With PBEsol, we obtain for layered rock-salt sodium indate (in the CuInO2 lattice) an electron effective mass m* of 0.26 m0.
Calculations on NiSi3P4 (I-42m) with r²SCAN yield a ρ of 3.20 g/cm3, a formation energy with respect to competing phases of -14 meV atom⁻¹ and an energy of cohesion of 4.32 eV per atom.
Calculations on HfNiSi (F-43m) with PBE yield a directionally averaged hole effective mass (harmonic mean) of 0.650 m0, a Voigt–Reuss–Hill shear modulus of 85.91 GPa, a Young's modulus (Voigt–Reuss–Hill average) of 216.8 GPa, an elastic stiffness coefficient c11 of 265.7 GPa and an elastic stiffness coefficient c12 of 94.99 GPa.
Calculations on bismuth iron chromium oxide (Bi2FeCrO6) (R3, #146) with r²SCAN yield a maximum local magnetic moment of 3.81 Bohr magnetons, a magnetic polarization J of 0.19 T and a lowest energy among non-FM spin configurations, referenced to FM of -58 meV per magnetic atom.
With r2SCAN+rVV10, we obtain for matlockite-type strontium fluoroiodide an energy gain upon hole self-trapping of 0.38 eV and a self-trapped hole (STH) level above E_v of 1.73 eV.
With r2SCAN+rVV10, we obtain for KPdBr3 (Pnma) a mean atomic volume of 27.0 A^3/atom.
Calculations on Co2 Ni3 Zn5 (P4/mmm, #123) with r²SCAN yield a ρ of 8.72 g/cm3, a formation energy with respect to competing phases of 36 meV atom⁻¹, an energy of cohesion of 3.22 eV per atom and a density of states at the Fermi level of 0.32 per eV per atom.
Calculations on Ir3B2 (P63/mmc) (no spin) with r²SCAN yield a ρ of 16.83 g/cm3, an energy of cohesion of 6.75 eV per atom and a density of states at the Fermi level of 0.67 per eV per atom.
Calculations on Mo1 Na1 O6 V1 (P-1, #2) with r²SCAN yield a static dielectric constant of 11.5.
With r2SCAN+rVV10, we obtain for Ga2 Mn1 (I4/mmm, #139) a ρ of 7.02 g/cm3, a formation energy with respect to competing phases of 41 meV atom⁻¹, an energy of cohesion of 3.33 eV per atom and a density of states at the Fermi level of 0.35 per eV per atom.
Measurements on Cd (P63/mmc) find a density of 8650 kg/m³ (hcp, 293 K) and a = 2.98, c = 5.63 Å (hcp, 298 K). With PBEsol, we obtain for hcp cadmium a ρ of 8.933 g/cm3, an average nearest-neighbor distance of 2.969 Å, a unit-cell parameter a of 2.969 Å, a c of 5.474 Å and a mean distance between the cadmium site and the 12 closest atoms of 3.099 Å.
In the lab, unstrained ZnS (zincblende, F-43m) shows a band gap of 3.7 eV (300 K). With HSE06@PBE, we obtain for zinc-blende ZnS (F-43m) (-1.5% biaxial strain in the (001) plane) a theoretical minimum direct energy gap of 3.411 eV.
Calculations on F2 O2 Tl1 V1 (P2_1/m, #11) with HSE06 yield a theoretical minimum direct band gap of 3.24 eV.
In the lab, ZrAg (P4/nmm) at ambient pressure shows a volume of 19.85 Å³/atom (diffraction). With RPBE, we obtain for B11 ZrAg (P4/nmm) (at 3 GPa) a mean atomic volume of 20.3 A^3/atom.
Calculations on B1 Be3 Tc2 (P6_3/mmc, #194) with r²SCAN yield a bulk elastic modulus of 256 GPa.
With vdW-DF-cx, we obtain for Ge1 Li2 O6 Te1 (R3, #146) a net spin moment of 0.00 μB per atom.
With r2SCAN+rVV10, we obtain for Bi2 Pt3 Te2 (R-3m, #166) a bulk modulus (K) of 66 GPa, a shear modulus of 26 GPa and a Young's modulus E of 68 GPa.
Calculations on B2 N9 U9 (Cmmm, #65) (non-spin-polarized) with r²SCAN yield a ρ of 14.22 g/cm3, an energy of cohesion of 6.51 eV per atom and a density of states at the Fermi level of 2.333 per eV per atom.
When Cu2S (chalcocite, P21/c) is measured, the band gap is 1.2 eV (direct). Calculations on tetragonal copper(I) sulfide with r²SCAN yield a theoretical band gap of 0.89 eV.
Experiment gives CdTe (F-43m) a volume of 34.01 Å³/atom (diffraction). With LDA, we obtain for zinc-blende cadmium telluride (F-43m, #216) a mean atomic volume of 32.6 A^3/atom.
Calculations on Li3HS (Pm-3m) with HSE06 yield a theoretical minimum direct band gap of 5.69 eV.
With LDA+SOC, we obtain for a sheet of GaS (two layers, parallel, S over Ga) an electron affinity of 4.19 eV.
Calculations on ReNi2 (P63/mmc) with r²SCAN yield a shear modulus of 142 GPa and a Young's modulus E of 369 GPa.
With r²SCAN, we obtain for N2 Nb1 Sc1 (R-3m, #166) a ρ of 6.32 g/cm3, a formation energy with respect to competing phases of 139 meV atom⁻¹, an energy of cohesion of 6.74 eV per atom and a density of states at the Fermi level of 0.36 per eV per atom.